Computed values

PBEsol+DMFT predicts that tetragonal V3Se2 in I4/mmm (lattice fixed to that of V3S2) has a γ_el of 8.795 mJ/(mol K²).
r2SCAN+rVV10 gives TlSe-type thallium indium ditelluride (TlInTe2) a molar heat capacity at constant volume at 50 K of 64.4 J/(mol K), a molar heat capacity at constant volume at 100 K of 86.4 J/(mol K), a molar heat capacity at constant volume at 200 K of 96.0 J/(mol K), a molar heat capacity at constant volume at 298 K of 98.0 J/(mol K), a molar heat capacity at constant volume at 600 K of 99.2 J/(mol K) and a molar heat capacity at constant volume at 1000 K of 99.6 J/(mol K).
r²SCAN gives tetragonal BaAu2Si2 in P4/nmm an E_hull of 65 meV/atom, a cohesive energy E_c of 4.11 eV atom⁻¹, a D(E_F) of 0.46 per eV per atom, an unrenormalised electronic heat capacity coefficient of 5.35 mJ/(mol K²), a mass density of 9.14 g/cm^3 and a DFT+SOC formation energy of -0.494 eV atom⁻¹.
r²SCAN predicts that Zr5Ir3 in P63/mcm has a volume V at T = 300 K of 19.50 A^3/atom, a crystal density (300 K) of 10.99 g/cm^3, a static-lattice bulk modulus of 165 GPa, a 0 K bulk modulus of 163 GPa, a 300 K bulk modulus of 159 GPa and a Cp at 300 K of 201.6 J/(mol K). Experimentally, Zr5Ir3 (P6122) has a volume of 20.09 Å³/atom (diffraction).
r²SCAN gives trigonal Ta3Cr8Al in P3m1 an E_hull of 148 meV/atom, a cohesive energy E_c of 4.54 eV atom⁻¹, a D(E_F) of 0.51 per eV per atom, an unrenormalised electronic heat capacity coefficient of 14.4 mJ/(mol K²), a mass density of 10.18 g/cm^3 and a DFT+SOC formation energy of 0.068 eV atom⁻¹.
r2SCAN, harmonic predicts that orthorhombic ZnCrN2 in Pna21 has a phonon entropy at 298 K calculated with r2SCAN of 74.0 J/(mol K), a highest optical phonon frequency at the Gamma point calculated with r2SCAN without LO/TO splitting of 648 cm^-1, a largest imaginary phonon frequency (r2SCAN, given as negative, 0 if none) of 0 cm^-1, a frequency of the lowest-lying optic mode at the Brillouin-zone centre (r²SCAN, imaginary taken as negative) of 113 cm^-1, a mean phonon wavenumber at the r²SCAN level of 373 cm^-1 and a zero-point vibrational energy (ZPVE) from the r2SCAN meta-GGA of 69.4 meV/atom.
PBEsol+DMFT gives trigonal V2Sn3Se10 in P-3m1 (at a pressure of 8 GPa) a γ_el of 61.86 mJ/(mol K²).
r²SCAN gives LaPtIn4 in Cmcm an E_hull of 0.0 meV/atom, a cohesive energy E_c of 3.90 eV atom⁻¹, a D(E_F) of 0.31 per eV per atom, an unrenormalised electronic heat capacity coefficient of 4.44 mJ/(mol K²), a mass density of 9.10 g/cm^3 and a DFT+SOC formation energy of -0.691 eV atom⁻¹.